cubic Co₂Al₃Si (space group Fd-3m, #227) by r²SCAN => energy above hull 0.0 meV/atom, cohesive energy 4.60 eV/atom, states at Fermi level 0.24 per eV per atom, unenhanced Sommerfeld coefficient 3.42 mJ/(mol K²), density 5.04 g/cm³
rhombohedral Sr₂AuAl (space group R3m, #160) by r2SCAN+rVV10 => energy above hull 44 meV/atom, cohesive energy 3.35 eV/atom, states at Fermi level 0.68 per eV per atom, unenhanced Sommerfeld coefficient 6.36 mJ/(mol K²), density 4.72 g/cm³, formation energy with spin-orbit coupling -0.506 eV/atom
rhombohedral Co₃Sb₄O₆F₆ (space group R3, #146) by r2SCAN+U => isochoric heat capacity (50 K) 93 J/(mol K), isochoric heat capacity (100 K) 213 J/(mol K), isochoric heat capacity (200 K) 340 J/(mol K), isochoric heat capacity (298 K) 397 J/(mol K), isochoric heat capacity (600 K) 450 J/(mol K), isochoric heat capacity (1000 K) 466 J/(mol K)
orthorhombic BaAgAmSe₃ (space group Cmcm, #63) by r2SCAN+rVV10 => energy above hull 0.0 meV/atom, cohesive energy 4.34 eV/atom, states at Fermi level 0.54 per eV per atom, unenhanced Sommerfeld coefficient 7.68 mJ/(mol K²), density 7.34 g/cm³, formation energy with spin-orbit coupling -1.665 eV/atom
monoclinic Sc₃BrCl₇ (space group Cm, #8) by r2SCAN+rVV10 => energy above hull 21 meV/atom, cohesive energy 4.48 eV/atom, states at Fermi level 0.42 per eV per atom, unenhanced Sommerfeld coefficient 10.9 mJ/(mol K²), density 2.77 g/cm³
amorphous Si-Al-O-N (cation ratio Si:Al = 95:5, N/(N+O) = 0.44) by r2SCAN+rVV10 (remark: a learned potential made the glass) => vibrational entropy at 300 K 1.42 k_B per atom, zero-point energy 107 meV/atom
Ga2SiS2 (space group P-3m1) by r2SCAN+D4, quasi-harmonic to first order, at constant pressure, with the electrons' part, if any => heat capacity at constant pressure at 300 K by r2SCAN 109.5 J/(mol K)
tetragonal CaNiCN (space group P4/nmm, #129) by r²SCAN => energy above hull 45 meV/atom, cohesive energy 5.36 eV/atom, states at Fermi level 0.30 per eV per atom, unenhanced Sommerfeld coefficient 2.88 mJ/(mol K²), density 4.71 g/cm³
monoclinic Ni₈As₂P (space group C2/m, #12) by PBEsol+DMFT => electronic heat capacity coefficient γ 14.30 mJ/(mol K²)
hexagonal ordered CaMg₁.₅Zn₀.₅ (space group P6₃/mmc, #194) by r²SCAN => energy above hull 19 meV/atom, cohesive energy 1.95 eV/atom, states at Fermi level 0.56 per eV per atom, unenhanced Sommerfeld coefficient 3.96 mJ/(mol K²), density 2.35 g/cm³
tetragonal LaCo₂B₂ (space group I4/mmm, #139) by r²SCAN => vibrational entropy (50 K) 8.0 J/(mol K), vibrational entropy (100 K) 29.0 J/(mol K), vibrational entropy (200 K) 71.5 J/(mol K), vibrational entropy (298 K) 106.5 J/(mol K), vibrational entropy (600 K) 182.5 J/(mol K), vibrational entropy (1000 K) 243.5 J/(mol K)
tetragonal Ga₂Al₂Sn (space group P4/mbm, #127) by r²SCAN => energy above hull 157 meV/atom, cohesive energy 3.07 eV/atom, states at Fermi level 0.39 per eV per atom, unenhanced Sommerfeld coefficient 4.65 mJ/(mol K²), density 5.43 g/cm³, formation energy with spin-orbit coupling 0.158 eV/atom
rhombohedral ordered Ge₀.₇₅Sn₀.₂₅ (space group R3m, #160) by GGA-PBEsol => entropy at 298.15 K 35.52 J/(mol K)
orthorhombic La₆AgAl₂ (space group Immm, #71) by r²SCAN => energy above hull 79 meV/atom, cohesive energy 3.94 eV/atom, states at Fermi level 1.05 per eV per atom, unenhanced Sommerfeld coefficient 22.32 mJ/(mol K²), density 5.71 g/cm³
perovskite NaUO₃ by r2SCAN+U => vibrational entropy (50 K) 9.0 J/(mol K), vibrational entropy (100 K) 34.5 J/(mol K), vibrational entropy (200 K) 85.5 J/(mol K), vibrational entropy (298 K) 125.0 J/(mol K), vibrational entropy (600 K) 205.0 J/(mol K), vibrational entropy (1000 K) 266.5 J/(mol K); vs expt.: standard entropy = 132.8 J/(mol K) (298.15 K, low-temperature calorimetry)
monoclinic InCrF₄ (space group C2/c, #15) by r2SCAN+U => isochoric heat capacity (50 K) 34.8 J/(mol K), isochoric heat capacity (100 K) 69.6 J/(mol K), isochoric heat capacity (200 K) 109.8 J/(mol K), isochoric heat capacity (298 K) 127.2 J/(mol K), isochoric heat capacity (600 K) 143.4 J/(mol K), isochoric heat capacity (1000 K) 147.0 J/(mol K)